Computed values

Compound, Symmetry, Case, Method, Remark, Result, measured
cesium hexafluorobromate(V) (CsBrF6), #148, -, r2SCAN, -, in-plane (ab) electron effective mass 7.3 mₑ; c-axis electron effective mass 6.8 mₑ, -
CaHfP, P4/nmm, -, PET-MAD-S 1.6 (machine-learned potential), -, single-crystal elastic constant C44 60.57 GPa; Poisson's ratio (Voigt–Reuss–Hill average) 0.220; polycrystalline longitudinal sound velocity 4.906 km s⁻¹; aggregate shear-wave velocity V_S 2.939 km s⁻¹; Θ_D (elastic) 348.8 K, -
GeIrSe, P21/c, -, r2SCAN, -, net spin moment 0.00 μ_B/atom, -
Mo(S1−xSex)2 (x = 0.257), #160, random-alloy phase, HSE06, -, computed E_g^SOC 1.45 eV; computed minimum of E_c(k) − E_v(k) over the k-points evaluated 2.07 eV; computed bowing parameter b of the energy gap -0.10 eV, -
arsenic monosulfide (As4S4), #15, -, HSE06, -, computed band-gap energy 2.35 eV, "As4S4 (realgar, P21/c): band gap = 2.5 eV"
Sr2Pd4Sn3Ge (strontium palladium tin germanide), #115, -, r2SCAN, -, R at λ = 450 nm 45 %; R at λ = 550 nm 67 %; R at λ = 633 nm 73 %; R at λ = 650 nm 74 %, -
Pb-Bi-Te-O glass (cation ratio Pb:Bi:Te = 50:30:20), -, -, r2SCAN+rVV10, a learned potential made the glass, high-frequency dielectric constant 5.06; static relative permittivity 23.8, -
zinc-blende ZnS, F-43m, "interstitial S, in the growth that favours it most", r2SCAN with HSE06 band edges, -, "E_f(q = +2, E_F = E_VBM) 1.91 eV; E_f(q = +1, E_F = E_VBM) 1.87 eV; E_f(q = 0, E_F = E_VBM) 2.52 eV; E_f(q = -2, E_F = E_VBM) 8.98 eV", -
C12H36AgBiI12N4, #2, -, r2SCAN+rVV10, -, K_0 14 GPa, -
In4ZnP4S, #160, -, r2SCAN and r2SCAN+rVV10, -, max. polar LO freq. 366 cm⁻¹, -
NiAs-type magnesium telluride, -, -, HSE06, -, computed min. direct gap 2.705 eV, "MgTe (zincblende, F-43m): band gap = 3.4 eV (direct, low temperature)"
CoFrPO4, #33, -, r2SCAN+U, -, absolute local spin moment on Co including SOC 2.51 μB, -
Ti-Cr-Rh-Ga compound TiCrRhGa, #216, -, r2SCAN, -, 400–700 nm absorption cross section per volume of a sphere in water in the small-particle limit 8.6 μm²/μm³; 700–1350 nm absorption cross section per volume of a sphere in water in the small-particle limit 2.5 μm²/μm³, -
Sc3SnC, Pm-3m, -, r2SCAN, -, dω_max/dP 8.0 cm-1/GPa; Gruneisen parameter of the highest phonon mode 1.71; minimum of −∂ln ω_i/∂ln V over modes with ω_i ≥ 50 cm-1 1.01; bulk modulus of elasticity 107 GPa, -
Rb3VS4, Pnma, -, r2SCAN + spin-orbit coupling, -, magnitude of the valence-band spin splitting 0.00 meV; k-linear spin-splitting coefficient of the valence band 0.00 eV Å; conduction band spin-splitting energy 0.00 meV; spin-splitting parameter α of the conduction band 0.00 eV Å, -
Fd-3m Si(111) on Cm AlGa3N4(010) [wurtzite (11-20)], -, -, r2SCAN+rVV10, -, work of interfacial separation 1.97 J m-2; minimum distance across the interface d_min 1.82 Å; interface dipole Δ 0.820 eV, -
CuPt-ordered GaAs0.5P0.5, -, V_P, r2SCAN with HSE06 band edges, further charges may be stable, trap level E_t − E_v (+/0) 0.60 eV; trap depth E_c − E_t (+/0) 1.25 eV; trap level E_t − E_v (0/-) 0.70 eV; trap depth E_c − E_t (0/-) 1.16 eV; trap level E_t − E_v (-/3-) 1.06 eV; trap depth E_c − E_t (-/3-) 0.79 eV, -
Fe-Pd-Ni compound Fe4PdNi5, #47, "(1 1 0) surface plane, 8.2 Å film", HSE06, doubtful: it includes the strain energy of another functional's geometry, surface energy per unit area 1.80 J m-2, -
ZrCu2P2 (zirconium copper phosphide), #164, -, r2SCAN, -, Zr c-axis RMS displacement at 298 K 0.070 Å; Zr RMS displacement ⊥ c at 298 K 0.070 Å; Cu c-axis RMS displacement at 298 K 0.094 Å; Cu RMS displacement ⊥ c at 298 K 0.087 Å; P c-axis RMS displacement at 298 K 0.070 Å; P RMS displacement ⊥ c at 298 K 0.069 Å, -
HoNi2Ge2 (holmium nickel germanide), #139, -, r2SCAN, -, elastic stiffness C11 218 GPa; elastic stiffness C12 70.9 GPa; elastic stiffness C13 103 GPa; elastic stiffness C33 205 GPa; elastic stiffness C44 57.1 GPa; elastic stiffness C66 40.8 GPa, -
In2AsBi, #122, -, r2SCAN, -, volume 33.1 Å^3/atom, -
B2 RuAl, Pm-3m, -4.5% uniaxial strain along [111], r2SCAN+rVV10, -, volume 12.9 Å^3/atom, unstrained RuAl (Pm-3m): volume = 13.39 Å³/atom (diffraction)
Ti3Fe4As4 (titanium iron arsenide), #6, -, r2SCAN, -, bulk resistivity times mean free path along the axis where the product is largest 80.2 ×10⁻¹⁶ Ω m², -
Mg2CoN2, C2/m, -, r2SCAN, -, conduction-band density-of-states effective mass 5.1 mₑ; electron effective density of states (Nc) at 300 K 2.9e+20 cm^-3; gap to the next-higher conduction band in the same spin channel 0.11 eV; effective hole mass 9.2 mₑ; DOS effective mass m*_DOS (holes) 14 mₑ; effective density of states in the valence band at 300 K 1.3e+21 cm^-3, -
PtRb2Cl2F4, #139, -, optB86b-vdW, -, density ρ 4.70 g/cc; signed distance to the hull of all other phases (positive above) 25 meV atom⁻¹, -
perovskite LaLuO3(100)/cubic GaAs(110) heterointerface, -, -, r2SCAN+rVV10 with HSE06 band edges, -, VBO (LaLuO3 − GaAs) -2.73 eV; CBO (LaLuO3 − GaAs) 2.52 eV, -
Zn2NiSeO6, R3, -, r2SCAN+U, -, net spin moment 0.00 μ_B/atom, -
Mg-Sc-Ni-Cu compound MgScNiCu, #216, -, r2SCAN+rVV10, -, E_f -0.24 eV per atom, -
Sc2O, I41/amd, -, r2SCAN+rVV10, -, density ρ 3.81 g/cc; signed distance to the hull of all other phases (positive above) -14 meV atom⁻¹; cohesion energy 5.95 eV per atom; DOS at E_F 0.51 per eV per atom, -
BiSeCl, P21/m, -, r2SCAN+D3(BJ), -, energy at which optical absorption first reaches 10 per micrometre 2.885 eV; reflectance R at λ = 589 nm 27.79 %; n at 589 nm 3.227; optical constant k at λ = 589 nm 0.088; n at 193 nm 0.562; optical constant k at λ = 193 nm 1.850, -
HfPd5As, P4/mmm, -, r2SCAN, -, volume 16.2 Å^3/atom, -
ordered AlSb0.25As0.75, #215, "Al 2p, reference: aluminium, in space group 225", r2SCAN, -, VBM-referenced binding energy (BE) 72.79 eV; core-level shift 0.09 eV; core-level shift in the initial-state approximation -0.48 eV; relaxation contribution to the binding energy shift 0.57 eV, -